Computed values

Compound & Space group & System & Theory & Remark & Result & expt. \\
\hline
ordered AlAs$_{0.5}$Sb$_{0.5}$ & P4/nmm & - & r2SCAN & - & ρ 4.851 g/cm3; mean NN distance 2.709 Å; lattice constant a 5.362 Å; cell parameter along the c axis 5.969 Å; mean distance d$_{avg}$ of the 6 nearest atoms from the Al site 2.828 Å & - \\
BaIr$_2$PdGa$_4$ intermetallic & R-3m & - & r2SCAN & - & G 47.2 GPa; elastic modulus 121 GPa; Poisson's ratio ν 0.29; ρ 9.91 g/cm3; K 90.5 GPa; universal anisotropy index A^U 1.0 & - \\
pyrochlore indium pyrosilicate & - & Cd-on-In substitution, 1 of 8 replaced & r2SCAN & - & total magnetization of the cell 1 μB; largest on-site spin moment 0.104 μB & - \\
Fe6RhPt & P4/mmm & - & r²SCAN+SOC & - & spin magnetisation 2.17 T & - \\
B–P–Ca–O glass (23.1 at.% B, 8.3 at.% P, 6.5 at.% Ca and 62 at.% O) & - & - & r²SCAN+rVV10 & a learned potential made the glass; this method failed its lab check; its conductivities tend to be low & κ$_{AF}$ at 100 K 0.356 W/m·K; κ$_{AF}$ at 150 K 0.468 W/m·K; κ$_{AF}$ at 200 K 0.552 W/m·K; κ$_{AF}$ at 250 K 0.617 W/m·K; κ$_{AF}$ at 400 K 0.752 W/m·K; κ$_{AF}$ at 500 K 0.809 W/m·K & - \\
strontium cobalt nitride Sr$_5$Co$_2$N$_4$ & P4/ncc & - & r2SCAN & - & one-dimensional rms displacement of Sr atoms at 298 K 0.094 Å; one-dimensional rms displacement of Co atoms at 298 K 0.090 Å; one-dimensional rms displacement of N atoms at 298 K 0.107 Å & - \\
C14 Laves phase Pb$_2$K & - & - & r2SCAN & - & lightness in the CIE L*a*b* color space 85; CIELAB red-green coordinate a* 0.00; CIELAB b* 8; C* 8 & - \\
MgLiCl$_2$Br(010) surface & P2$_1$/m & 7.5-Å-thick slab & WC & doubtful: it includes the strain energy of another functional's geometry & specific surface energy 0.36 J/m2 & - \\
HgCdTe2 & P3m1 & - & r²SCAN+rVV10 & - & G 12.9 GPa; elastic modulus 35.2 GPa; Poisson's ratio ν 0.36; ρ 6.80 g/cm3; K 42.6 GPa; universal anisotropy index A^U 0.34 & - \\
PdCuGa$_2$ intermetallic & Fm-3m & - & GAM & - & lowest optical phonon frequency at Γ (imaginary shown as negative) 139.7 1/cm & - \\
Hf4AuC2Sb & P-6m2 & - & r2SCAN & - & Poisson's ratio ν 0.33; ρ 13 g/cm3; K 160 GPa & - \\
calcium zinc nickel fluoride CaZnNiF$_6$ & P4$_2$nm & - & HSE06 & - & calculated direct gap E$_g$^dir 6.48 eV & - \\
La2MgTe4 & I-42d & - & r²SCAN+rVV10 & - & electron DOS mass m$_{de}$ 0.63 m₀; 300 K effective density of conduction-band states N$_C$ 1.2e+19 cm^-3; energy separation between the two lowest conduction bands 0.06 eV; effective hole mass 0.71 m₀; hole density-of-states effective mass 1.6 m₀; N$_v$ at 300 K 5e+19 cm^-3 & - \\
clinoatacamite (tribasic copper chloride) & - & - & r²SCAN+U & - & atomic volume 10.5 Å³ per atom & volume = 10.57 Å³/atom (diffraction) \\
LaCr4N4 & I4/m & - & r2SCAN & - & La 5d partial density of states at the Fermi level per eV per La atom 0.051; La 4f partial density of states at the Fermi level per eV per La atom 0.029; Cr 3d partial density of states at the Fermi level per eV per Cr atom 0.30; N 2p partial density of states at the Fermi level per eV per N atom 0.058 & - \\
K2TeSe3 & P213 & - & a learned potential, on slabs that it relaxed and DFT didn't & - & area-weighted surface energy of the Wulff shape (MLIP-relaxed slabs, no DFT relaxation) 0.23 J/m2; Wulff area fraction of the main facet family from slabs relaxed with a machine-learning potential but not with DFT 82 %; flatness of the Wulff construction from slabs optimized with a machine-learned interatomic potential and not with DFT 1; elongation of the equilibrium crystal shape from slabs relaxed with a machine-learned potential rather than DFT 1; Wulff shape sphericity (MLIP-relaxed slabs, no DFT relaxation) 0.93 & - \\